Computed values

formula; symmetry; theory; result; measured
NiRh2Se4; C2/m; r²SCAN; bulk modulus 79 GPa; -
GeO2; C2/m; GGA-PBEsol; volume 21.5 Å³ per atom; GeO2 (P42/mnm): volume = 9.22 Å³/atom (diffraction)